First-principles data

(0001)-oriented Mg15Si surface (P-6m2, #187), Mg3Si-terminated, with 3 Mg beneath by r²SCAN => electron work function 3.80 eV
C17H15CdNO6 (C2/c, #15), H vacancy (V_{H}), 8f site at (0.14, 0.41, 0.91) by r²SCAN+rVV10 with HSE06 band edges => zero-phonon line for electron capture in charge state +1 2.67 eV
RuThP8 (P-31c, #163) by HSE06 => theoretical band gap 0.93 eV
NaAgF4 (I4/mcm), neutral Na vacancy, 24-atom cell by HSE06 => theoretical largest Eg near the Fermi energy 2.744 eV, theoretical HOMO-LUMO gap 0.000 eV, net spin magnetization integrated over the cell 1 Bohr magnetons, largest on-site spin moment 0.122 Bohr magnetons
Y4Sb3Se (Cmmm, #65) by r²SCAN+rVV10 => resistivity–mean free path product along the worst axis 29.3 ×10⁻¹⁶ Ω m²
Ca3F7 (C2/m) by r²SCAN => bulk-to-shear modulus ratio 1.98, speed of longitudinal sound waves 5.72 km s⁻¹, shear-wave speed cs 3.14 km s⁻¹, average sound velocity 3.50 km s⁻¹, θ_Debye 446 K, lower limit of lattice thermal conductivity 1.2 W/m·K
MgLi2GeS4 (I-4, #82) by PET-OMat-S+D3(BJ) (machine-learned potential) => E_f -1.15 eV per atom
Ag7Ca2 (Cmcm, #63) by r²SCAN => E_f -0.22 eV per atom [experiment: formation enthalpy = -169 kJ/mol, or -0.195 eV per atom (by solution calorimetry)]